Calculated properties

When DyPt3B (P4mm, tetragonal) is calculated with r2SCAN+SOC (remark: The undoped crystal's own electrons and holes change the coefficient by 10 μV/K or more up to 10²¹ per cm³ at 300 K, up to 10²¹ at 600 K and up to 10²¹ at 900 K, and the second set's often at heavier doping and lower temperature too. Those values, of which some even have their sign reversed, hang on the overlap, and on giving electrons and holes the same relaxation time. r2SCAN can close a real gap. In the DFT code and without spin-orbit coupling, HSE06 gives these bands no gap), the intrinsic electrical conductivity in the a direction divided by the relaxation time at 300 K is 300 ×10¹⁸ per Ω m s, the intrinsic electrical conductivity in the a direction divided by the relaxation time at 600 K is 300 ×10¹⁸ per Ω m s, the intrinsic electrical conductivity in the a direction divided by the relaxation time at 900 K is 310 ×10¹⁸ per Ω m s, the intrinsic σ/τ along c at 300 K is 410 ×10¹⁸ per Ω m s, the intrinsic σ/τ along c at 600 K is 410 ×10¹⁸ per Ω m s and the intrinsic σ/τ along c at 900 K is 420 ×10¹⁸ per Ω m s. When a Mg vacancy in MgCd2Se2S (Cmc21, orthorhombic) is calculated with r2SCAN+rVV10 with HSE06 band edges, the (0/2+) transition level above the valence band is 0.71 eV, the (0/2+) transition level below the conduction band is 1.75 eV, the (2−/1−) double acceptor level above the valence band is 1.36 eV and the (2−/1−) double acceptor level below the conduction band is 1.11 eV. When tin monotelluride (Cmc21, orthorhombic) is calculated with r2SCAN+rVV10, the atomic volume is 32.3 Å³ per atom. In the lab, SnTe (Fm-3m) shows a volume of 31.45 Å³/atom (diffraction). We ran DFT (r2SCAN) on Y3Ag2Sn4 (C2/m, monoclinic) and found that its elastic constant C46 is 4.1 GPa. When Sc2Ni3Be (P63/mmc) is calculated with r2SCAN with the coupling to phonons, the linear specific heat coefficient γel (r2SCAN, incl. any SOC correction) is 10.66 mJ/(mol K²). We ran hybrid DFT (HSE06) on Sr5In2P6 (Pbam, orthorhombic) and found that its calculated direct gap Eg^dir is 0.99 eV and its calculated E_gap with SO coupling is 0.99 eV. When NbRhPd2 (P4/mmm, tetragonal) is calculated with DFT (r2SCAN), the main component Vzz of the EFG tensor at Nb is 1.07 ×10²¹ V/m², the asymmetry parameter of the electric field gradient at Nb is 0.00, the Nb quadrupolar coupling constant CQ (absolute value) is 8.30 MHz, the highest NQR transition frequency for Nb is 1.38 MHz, the main component Vzz of the EFG tensor at Rh is -7.25 ×10²¹ V/m² and the asymmetry parameter of the electric field gradient at Rh is 0.00. When Tl3IrF6 (Immm, orthorhombic) is calculated with r2SCAN shifted to the HSE06 gap+SOC, the index of refraction for a-polarized light (589 nm) is 1.93, the b-axis refractive index at 589 nm is 1.86 and the nc(589 nm) is 1.91.